DFT results

Zn$_3$CdO$_8$ in R$\bar{3}$, No. 148 by MACE-MPA-0 (machine-learned potential) → Voigt–Reuss–Hill shear modulus 44.31 GPa, Young's modulus (Voigt–Reuss–Hill average) 119.4 GPa, highest Γ-point phonon frequency of the simulation cell 737.7 1/cm, formation energy referenced to the Pa$\bar{3}$ phases of ZnO$_2$ and CdO$_2$ 14.40 meV atom⁻¹, isotropic Poisson ratio (VRH) 0.348, speed of sound (longitudinal, polycrystalline) 5.850 km/s
SrMgGa$_2$Si in Imm2, No. 44 by r²SCAN → nearest-neighbour Ga–Si distance 2.46 Å, distance between nearest gallium atoms 2.66 Å, nearest-neighbour Mg–Si distance 2.68 Å, nearest-neighbour Sr–Si distance 3.35 Å
Mn$_3$Co in P4/mmm, No. 123 by r²SCAN → net magnetization 1.18 μB per atom
LiCaFeN$_2$ in P3m1, No. 156 by r²SCANh → net magnetization 0.00 μB per atom
CsGaBr4 in Pnma, (100) surface, 6.1 Å film by r²SCAN → surface IP 7.27 eV
RbMgSb in P4/nmm by GGA-PBEsol → volume per atom 33.3 A^3/atom
RbLaGe(CN$_2$)$_4$ in I$\bar{4}$, No. 82 by r²SCAN → average net Bader charge per Rb atom 0.91 e, average net Bader charge per La atom 2.25 e, average net Bader charge per Ge atom 2.21 e, average net Bader charge per C atom 1.76 e, average net Bader charge per N atom -1.55 e
chalcopyrite ZnSnSb$_2$, lithium atom occupying a zinc lattice site (Li$_{\mathrm{Zn}}$) by HSE → (0/-1) charge transition level above the VBM 0.02 eV, (0/-1) charge transition level below the CBM 0.56 eV
ReAl$_2$ in Fddd, No. 70 by r²SCAN (remark: the magnetic order is undecided) → maximum magnetic moment on an individual atom 0.40 μ_B, saturation magnetization 0.14 T, modulus of the electron spin polarization P(E$_F$) 25 %, energetic preference for ferromagnetism over the lowest-lying alternative ordering 5 meV per magnetic atom
V$_3$MnRu$_4$ in R$\bar{3}$m, No. 166 by r²SCAN → mean atoms-in-molecules (AIM) basin volume for V 9.2 Å³, mean atoms-in-molecules (AIM) basin volume for Mn 10.4 Å³, mean atoms-in-molecules (AIM) basin volume for Ru 17.3 Å³
Sr$_3$RuO$_6$ in P1, No. 1 by r²SCAN → elastic stiffness constant C$_{24}$ -2.8 GPa, elastic stiffness constant C$_{25}$ 1.1 GPa, elastic stiffness constant C$_{26}$ 2.5 GPa, elastic stiffness constant C$_{34}$ -8.8 GPa, elastic stiffness constant C$_{35}$ 3.7 GPa, elastic stiffness constant C$_{36}$ 1.1 GPa
YRh2B2C in I4/mmm by r²SCAN → real permittivity ε′ at 633 nm 2.8, ε$_2$ at 633 nm 18
NpH$_3$CPO$_5$ in P$\bar{1}$, No. 2 by r²SCAN+rVV10 → formation enthalpy -1.82 eV per atom
BaV(AsO4)2 in C2/m by r²SCAN+U → elastic stiffness constant C$_{46}$ -10.6 GPa
Zr$_5$Ti$_7$O$_{24}$ in Pc, No. 7 by r²SCAN with HSE06 band edges (remark: only lower bounds) → p-type doping limit above the VBM 1.81 eV
Co(0001) on BP(110) (zinc blende structure) by r²SCAN+rVV10 (remark: this method failed its lab check) → separation work 3.01 J/m², adhesion energy W$_{ad}$ (capped at twice the metal's surface energy) 3.01 J/m², Young's contact angle 79 degrees
Y$_2$Co$_3$Si in R$\bar{3}$m, No. 166 by r²SCAN → reflectance at a wavelength of 450 nm 51 %, reflectance at a wavelength of 550 nm 52 %, reflectance at a wavelength of 633 nm 57 %, reflectance at a wavelength of 650 nm 58 %
Ba$_9$SnO$_{10}$ in P2$_1$, No. 4 by GGA-PBEsol → volume per atom 20.5 A^3/atom
VRh$_6$Ga in P4/mmm, No. 123, neutral rhodium vacancy (Vac$_{\mathrm{Rh}}$) (next to 2 Ga, 8 Rh and 2 V), supercell size: 32 atoms by GGA-PBEsol → electronic DOS in a window of about ±0.4 eV centered on the Fermi energy 0.949 states/eV per atom
Cd(H$_2$PO$_2$)$_2$ in C2/c, No. 15 by r²SCAN and r²SCAN+rVV10 → high-frequency dielectric constant ε$_∞$ 2.75, ionic part of the relative permittivity 2.93, index of refraction (n) 1.66, Δn 0.046, reflectivity below the band gap 0.061, electronic polarisability 11.3 Å³ per formula unit
RbNiUS4 in P21/m by r²SCAN → principal EFG component V$_{zz}$ at the Rb site 3.08 ×10²¹ V/m², Rb quadrupolar asymmetry parameter η$_Q$ 0.06, absolute value of the nuclear quadrupole coupling constant of rubidium 9.96 MHz, highest-frequency Rb NQR line 4.98 MHz, principal EFG component V$_{zz}$ at the Ni site 6.27 ×10²¹ V/m², Ni quadrupolar asymmetry parameter η$_Q$ 0.56
Sr$_4$Ta$_2$O$_9$ in P6$_3$/m, No. 176, vanadium atom occupying a tantalum lattice site by r²SCAN with HSE06 band edges (remark: further charges may be stable) → ZPL energy for hole capture by the -1 charge state 3.99 eV, Franck–Condon relaxation energy on hole trapping by the -1 charge state 1.04 eV, mean phonon energy ħω for hole capture at q = -1 73 meV, lower bound on the electron–phonon coupling strength (Huang–Rhys S) for hole capture at defect charge -1 14.3, classical activation energy for non-radiative capture of a hole by the defect with charge -1 2.08 eV, emission peak energy for radiative hole capture in charge state -1 2.95 eV
C$_9$H$_{11}$Cl$_2$NO$_2$ in C2/m, No. 12 by r²SCAN+rVV10 → volume per atom 9.3 A^3/atom
KPrS$_2$(0001) [R$\bar{3}$m]/zinc sulfide (10$\bar{1}$0) [P6$_3$mc] [4H polytype] stack by r²SCAN+rVV10 with HSE06 band edges (remark: 4f levels left out) → VBO (KPrS$_2$ − ZnS) 3.01 eV, CBO (KPrS$_2$ − ZnS) 2.64 eV
Au$_3$Al in Immm, No. 71 by DFT-LDA → electronic DOS in a window of about ±0.2 eV centered on the Fermi energy 0.223 states/eV per atom, avg. Fermi velocity v$_F$ 9.689 10⁵ m/s, direction-averaged Drude plasma frequency 6.683 eV, directionally averaged resistivity–mean free path product 12.47 10⁻¹⁶ Ω m²
ZrTi$_3$O$_8$ in Pm, No. 6, uniaxial strain ∥ [010]: +2.4%, transverse dimensions constant by r²SCAN+rVV10 (remark: doubtful) → average electron effective mass 3.95 m0
K$_2$Li$_2$SrF$_7$ in C2/m, No. 12 by HSE → largest absolute integrated magnetization in any F atomic sphere 0.48 μ_B
Pu$_2$Cl$_3$F in C2/m, No. 12 by r²SCAN+U → nearest-neighbour Pu–F distance 2.49 Å, nearest-neighbour Pu–Cl distance 2.85 Å
TaVO5 in P4/n, W substituting for Ta, 1 in 4 by HLE17 → cell spin magnetic moment 0.998 μ_B, max. atomic spin moment m$_s$ 0.275 μ_B
CdZn$_3$Se$_4$ in P$\bar{4}$m2, No. 115, lithium atom occupying a zinc lattice site (Li$_{\mathrm{Zn}}$), 2f (0.5, 0.5, 0.26), growth limit minimizing the defect's ΔH$_f$ by r²SCAN+rVV10 with HSE06 band edges → defect formation energy at mid-gap 0.05 eV
orthorhombic CaHfO$_3$ in Pnma, No. 62 by an estimate of Ce³⁺'s light (r²SCAN+U ΔSCF and a learned potential's force constants, scaled to measurement) → estimated Ce³⁺ 5d–4f photoluminescence (PL) energy 3.29 eV
Sc$_5$Rh$_6$In in Cmmm, No. 65 by r²SCAN → bulk modulus B$_0$ 155 GPa